First-principles data

We ran r2SCAN on AlCo3Y3 (space group Cmcm) and found that its Al-site Vzz is 2.59 ×10²¹ V/m², its EFG asymmetry (Al) is 0.79, its magnitude of CQ(Al) is 9.17 MHz and its highest zero-field quadrupole resonance frequency of the Al nuclei is 2.51 MHz.
We ran r2SCAN on BiAgSr2O6 (space group P2_1/c) (temperature: 600 K) and found that its median mean free path Λ of thermal energy carriers is 16 nm, its median group velocity vg of the heat carriers is 2.3 km s⁻¹ and its median lifetime of the phonons responsible for heat conduction is 5.9 ps.
We ran r2SCAN on Au4SrGe2 (space group C2/m) and found that its bulk elastic modulus is 78 GPa.
We ran r2SCAN on MgRuO4 (space group P2/c) and found that its phonon MFP at 50% of cumulative κL at room temperature from the Boltzmann transport equation with r2SCAN is 24.0 nm, its 4ph scattering rate Γ_4ph normalised by the total rate for heat-carrying modes at room temperature (BTE with r2SCAN force constants) is 5.1 % and its κL/κL,bulk for a grain size of 50 nm (r2SCAN, 300 K) is 63 %.
We ran r2SCAN on SrIr6In12 (space group R-3m) and found that its real part of the dielectric constant at a wavelength of 633 nm is 0.33 and its imaginary part of the dielectric function at 633 nm is 18.
When Ir3Si7 (space group Im-3m) is calculated with r2SCAN, the 11 component of the elastic stiffness tensor in Voigt notation is 363 GPa, the 12 component of the elastic stiffness tensor in Voigt notation is 128 GPa and the 44 component of the elastic stiffness tensor in Voigt notation is 133 GPa.
When ZnBeTe2 (space group Cm) is calculated with r²SCAN+rVV10, the bulk elastic modulus is 56 GPa.
When PdFe15 (3 1 0) (space group Pm-3m) is calculated with r2SCAN, the specific surface energy is 2.44 J/m2.
We ran DD-RSH-CAM on a Si vacancy (V_{Si}) in Sr3SiO (space group Pnma) (remark: further charges may be stable) and found that its E(2+/+) - E_VBM is 0.63 eV, its E_CBM - E(2+/+) is 0.02 eV, its E(+/0) - E_VBM is 0.65 eV and its E_CBM - E(+/0) is 0.00 eV.
When ZnTi2(PO4)3 (space group R-3c) is calculated with r²SCAN+U, the onset of opposite-spin states below the top of the valence band is 2.77 eV and the absolute difference between majority- and minority-spin CBM energies is 1.21 eV.
We ran r2SCAN on Pt2MoW (space group Pmm2) and found that its calculated SOC-corrected band gap is 0.00 eV.
When C5H6Cl2GaN (space group P-1) is calculated with r²SCAN+rVV10, the energy separation ΔE to the next valence band is 0.00 eV.
When a Li-for-Sr substitution (Li_{Sr}) in SrBa3O4 (space group Cmmm) (in the growth environment that most promotes this defect) is calculated with r²SCAN with HSE06 band edges (remark: further charges may be stable), the defect formation energy of the +1 charge state for EF at the valence band edge is 1.51 eV and the defect formation energy of the -1 charge state for EF at the valence band edge is 2.19 eV.
We ran AFQMC on cohesion (with the RPA's size correction) on Ca2SBr2 (space group P-3m1) and found that its AFQMC cohesive energy is 4.281 eV per atom and its relative correlation contribution to the cohesive energy is 25 %.
We ran r²SCAN+U on CrCu2Tl3F9 (space group C2/m) and found that its magnitude of CQ(Cr) is 7.96 MHz and its highest zero-field quadrupole resonance frequency of the Cr nuclei is 3.98 MHz.
We ran r²SCAN+SOC on holes in the valence band of příbramite (CuSbSe2) (space group Pnma) (remark: The undoped crystal's own electrons and holes change the coefficient by 10 μV/K or more up to 10¹⁸ per cm³ at 600 K and up to 10²⁰ at 900 K, and the second set's often at heavier doping and lower temperature too. Those values, of which some even have their sign reversed, hang on the gap, and on giving electrons and holes the same relaxation time. r2SCAN usually makes a gap too narrow) and found that its thermoelectric power at room temperature and a carrier density of 1e+18 cm⁻³ is 619 uV/K, its thermoelectric power at room temperature and a carrier density of 1e+19 cm⁻³ is 422 uV/K, its thermoelectric power at room temperature and a carrier density of 1e+20 cm⁻³ is 232 uV/K and its thermoelectric power at room temperature and a carrier density of 1e+21 cm⁻³ is 84 uV/K.
When ZnMg3O4 (space group C2/m) is calculated with TM, the formation energy from the elements is -2.49 eV per atom.
We ran r²SCAN+U on VMnLiO4 (space group Cmcm) and found that its heat capacity per unit mass at constant volume and 298 K is 0.737 kJ/(kg K).
When skutterudite Ir2Sn3Se3 is calculated with r2SCAN (remark: without LO-TO splitting), the highest optical phonon frequency at Γ is 247 1/cm.
When Sn3InPt4La2 (space group P-4m2) is calculated with AM05 (remark: doubtful: it includes the strain energy of another functional's geometry), the formation energy from the elements is -0.84 eV per atom.
We ran r²SCAN+U on MnO (space group P63/mmc) and found that its volumetric mass density is 4.64 g/cm3 and its formation energy with respect to competing phases is 16 meV per atom. Measurements on MnO (manganosite, Fm-3m) find a density of 5.365 g/cm³ (from cell volume).
We ran HSE06 on wolframite-type MoNiO4 (space group P2/c) and found that its calculated band gap Eg is 3.10 eV. When it is measured, the band gap is 1.7 eV (polycrystal, 295 K, optical reflectance edge).
When NbZrY2N4 (space group P2/m) is calculated with r2SCAN, the yttrium 4d density of states at the Fermi energy per eV per yttrium atom is 0.23, the zirconium 4d density of states at the Fermi energy per eV per zirconium atom is 0.47, the niobium 4d density of states at the Fermi energy per eV per niobium atom is 1.20 and the nitrogen 2p density of states at the Fermi energy per eV per nitrogen atom is 0.12.
We ran r2SCAN on γ-Nb4N3 (space group I4/mmm) and found that its average linear CTE at 100 K is 3.6 ppm/°C, its average linear CTE at 200 K is 5.8 ppm/°C, its average linear CTE at room temperature is 7.0 ppm/°C, its average linear CTE at 400 K is 7.6 ppm/°C, its average linear CTE at 500 K is 7.9 ppm/°C and its average linear CTE at 700 K is 8.3 ppm/°C.
When MoTa4As4 (space group I4/m) is calculated with r2SCAN, the bulk elastic modulus is 139 GPa.
We ran HSE06 on Lu2Si2O7 (space group C2/m) and found that its calculated largest energy gap near the Fermi level is 6.507 eV and its calculated HOMO-LUMO gap is 6.507 eV. As measured, Lu2Si2O7 (C2/m) has an optical gap of 7.15 eV (10 K, exciton peak in synchrotron VUV luminescence excitation).
We ran r2SCAN on Zn3Ti (space group Pmmn) and found that its Ti-site Vzz is -1.59 ×10²¹ V/m², its EFG asymmetry (Ti) is 0.66, its magnitude of CQ(Ti) is 9.49 MHz and its highest zero-field quadrupole resonance frequency of the Ti nuclei is 1.94 MHz.
We ran HSE06 on Ca2AlNbO6 (space group P21/c) and found that its calculated band gap Eg is 5.18 eV.
When C6H5FN2O (space group P2_1/c) is calculated with r²SCAN+rVV10, the nearest-neighbour H–O distance is 1.00 Å, the nearest-neighbour C–H distance is 1.08 Å, the nearest-neighbour C–N distance is 1.28 Å and the nearest-neighbour C–F distance is 1.35 Å.
We ran the study of a defect in DD-RSH-CAM (with r²SCAN's lattice and size correction) on an O vacancy (V_{O}) in Nb2SrBa3O9 (space group P6_3/m) and found that its distance of the deepest charge transition level from the closer band edge, calculated with DD-RSH-CAM is 2.45 eV and its anion vacancy donor level below the conduction band minimum (DD-RSH-CAM) is 2.34 eV.
We ran r²SCAN+rVV10 on Ta2PdSe2S4 (space group C2/m) (at 300 K) and found that its v_median of heat carriers along the axis of largest κ is 2.8 km s⁻¹ and its median phonon lifetime (heat-carrying modes, κ_max direction) is 31 ps.
We ran r²SCAN+SOC on electron carriers in In4B6O15 (space group R3) and found that its thermoelectric power at 600 K and a carrier density of 1e+18 cm⁻³ is -506 uV/K, its thermoelectric power at 600 K and a carrier density of 1e+19 cm⁻³ is -310 uV/K and its thermoelectric power at 600 K and a carrier density of 1e+20 cm⁻³ is -133 uV/K.